{"formula": "Na3MoO4", "sg": "Pmn21", "xc": "r2SCAN+U", "remark": "the magnetic order is undecided", "net magnetic moment [μB/atom]": 0.12}
{"formula": "lithium titanyl phosphate (LiTiO(PO4))", "sg": "P-1", "expt.": "volume 10.91 Å³/atom (diffraction)", "xc": "r2SCAN meta-GGA", "volume [Å³/atom]": 10.8}
{"formula": "Ni3Ir", "sg": "Pmmn", "xc": "r2SCAN meta-GGA", "elastic constant (C11) [GPa]": 404, "elastic constant (C12) [GPa]": 156, "elastic constant (C13) [GPa]": 170, "elastic constant (C22) [GPa]": 390, "elastic constant (C23) [GPa]": 191, "elastic constant (C33) [GPa]": 392}
{"formula": "Co2Pt", "case": "film with its surfaces parallel to the (001) planes, around 11 angstroms thick, outermost cobalt swapped out for nickel", "xc": "DFT-LDA", "density of states within about 0.2 eV of the Fermi level [states/eV per atom]": 1.325, "spin polarisation near the Fermi level [%]": -51.13, "largest spin moment on one atom [μB]": 1.745}
{"formula": "TaRu", "sg": "P4/nmm", "xc": "vdW-DF3-opt2", "density of states within about 0.4 eV of the Fermi level [states/eV per atom]": 0.884}
{"formula": "Nb2RuB2", "sg": "P4/mnc", "xc": "r2SCAN meta-GGA", "remark": "metallic, and in good metals electrons carry most of the heat", "electronic thermal conductivity by Wiedemann Franz at 300 K [W/(m K)]": 11, "bulk over shear modulus": 1.76, "longitudinal sound speed [km/s]": 7.59, "transverse sound speed [km/s]": 4.31, "mean sound speed [km/s]": 4.79, "Debye temperature [K]": 626, "minimum lattice thermal conductivity [W/(m K)]": 1.7}
{"formula": "In2TeO6", "sg": "P321", "xc": "r2SCAN meta-GGA", "energy above hull [meV/atom]": 0.0, "cohesive energy [eV/atom]": 4.26, "density [g/cm³]": 6.76, "formation energy with spin-orbit coupling [eV/atom]": -1.572}
{"formula": "ordered Ga2SnTe0.5S0.5", "sg": "I-4", "xc": "HSE06 hybrid DFT", "formation energy [eV/atom]": -0.22}
{"formula": "ordered In0.6Al0.4P0.8Sb0.2", "sg": "Imm2", "case": "uniaxial strain ∥ [100]: +0.8%", "xc": "DFT (PBEsol)", "lowest optical phonon at the zone centre (negative if imaginary) [cm⁻¹]": 41.13}
{"formula": "amorphous Zn71Zr29 oxide", "xc": "r2SCAN meta-GGA", "remark": "a learned potential made the glass", "static dielectric constant": 16.5}
{"formula": "SnO2-Ga2O3-ZnO glass (molar ratio 65:25:10)", "xc": "r2SCAN+rVV10", "remark": "a learned potential made the glass", "density [g/cm³]": 6.191, "Young's modulus [GPa]": 130.025, "mean coordination of the cations": 5.368, "mean bond length [Å]": 2.010, "formation energy [eV/atom]": -1.825}
{"formula": "Ca2Pt4Al3Ge", "sg": "P-4m2", "xc": "r2SCAN meta-GGA", "remark": "elastically unstable", "elastic constant (C11) [GPa]": 133, "elastic constant (C12) [GPa]": 74.9, "elastic constant (C13) [GPa]": 118, "elastic constant (C33) [GPa]": 150, "elastic constant (C44) [GPa]": 35.4, "elastic constant (C66) [GPa]": -18.1}